- ordered Ge0.5Si0.5C in P-4m2, tetragonal: DFT (LDA) minimum optical phonon frequency ω_min at the Γ point (imaginary modes negative) 285.8 cm^-1
- N3Br in Pm, monoclinic: DFT (r2SCAN) formation enthalpy 0.8 eV per atom
- CsAlSiSe4 in I-4: r2SCAN+rVV10 net spin moment 0.0 μB/atom
- palladinite (PdO), at 10 GPa: DFT-PBEsol (remark: doubtful) orientation-averaged linear thermal expansion coefficient α_L(300 K) 3.761 ppm/K, CTE perpendicular to c at room temperature 3.259 ppm/K, linear expansion coefficient α_∥c at room temperature 4.765 ppm/K [observed: PdO (tetragonal, P42/mmc) at ambient pressure: linear thermal expansion coefficient 7.7 10⁻⁶/K (along c, 293 to 1023 K)]
- Ti2AlC MAX phase in P63/mmc, hexagonal: a learned potential, Reuss's bound at 300 K, on a structure that the potential relaxed and DFT didn't Reuss bulk modulus at room temperature from a machine-learning interatomic potential 139.7 GPa [observed: bulk modulus 144 GPa (polycrystal, ultrasonic speeds of sound)]
- Ga4TeSe3 in Cm, sheet, 1 layer: PBE+D3(BJ) cleavage energy E_cl 0.3 J/m²
- KLaO2 in R-3m: WC formation enthalpy -2.8 eV per atom
- YCu3S3 in R-3: DFT-PBE density 5.02 g/cm^3, energy relative to the most stable decomposition products -3 meV atom⁻¹, cohesive energy 4.28 eV per atom [observed: YCu3S3 (trigonal, P-3): density 4.9 g/cm³ (X-ray)]
- MgSb2O4 in P42/mbc: DD-r2SCANH with spin-orbit coupling theoretical electronic band gap 4.1 eV
- L12 NbZn3: DFT-PBEsol ρ(300 K) 11 μΩ-cm
- Ba2CrRuO6 in Fm-3m: r2SCAN+U density 6.90 g/cm^3
- SnSiTe3 in P-31m: r2SCAN+rVV10 formation enthalpy -0.2 eV per atom
- C15 ZrZn2 in Fd-3m, cubic: DFT-PBEsol average volume per atom 16 Å3/atom [observed: volume 16.86 Å³/atom (diffraction)]
- Li2LaTe2 in I4/mmm, tetragonal: DFT-PBE theoretical electronic band gap 0.0 eV
- GeF3 in P21, monoclinic: r2SCAN, at 0 K, by one route P_s 20.6 μC/cm²
- YHSe in P63/mmc, hexagonal: DD-r2SCANH with spin-orbit coupling theoretical electronic band gap 3.0 eV
- beta-PtZr: PET-OMat-S (machine-learned potential) bulk modulus K 159 GPa
- KLiHI in P4mm, tetragonal, -1.5% biaxial strain in the (100) plane: DFT-PBE lattice constant c 6.867 Å, density 2.626 g/cm^3, mean distance to the closest neighbouring atom 2.389 Å, smallest first-neighbour distance of potassium 2.902 Å, longest center-to-vertex distance in the K coordination polyhedron 2.902 Å, strain perpendicular to the (100) plane 0.275 %
- zinc-blende AlP in F-43m, -0.8% biaxial strain in the (110) plane: PET-OMAD-S (machine-learned potential) strain energy 1.330 meV atom⁻¹, half-trace of the in-plane stress tensor (compression negative) -1.313 GPa
- NaCuS2 in C2/m: hybrid DFT (HSE06) formation enthalpy -0.5 eV per atom
- YLuTa2O8 in C2, monoclinic, neutral Y interstitial (Y_i), 24-atom cell, from the pure elements: DFT-PBE (remark: doubtful) formation energy E_f 3.4 eV
- Mn6InGaC2 in R-3m, 2 + 2 superlattice: PET-OMat-S (machine-learned potential) formation enthalpy -0.1 eV per atom
- CaMg2N2 in P-3m1, trigonal: hybrid DFT (HSE06) theoretical minimum direct energy gap 3.28 eV, density 2.97 g/cm^3, energy relative to the most stable decomposition products -46 meV atom⁻¹ [observed: band gap 3.25 eV (powder, optical reflectance)]
- wurtzite Si0.5Ge0.5 in P63mc, hexagonal, -0.8% biaxial strain in the (0001) plane: GFN1-xTB (tight binding) average volume per atom 23 Å3/atom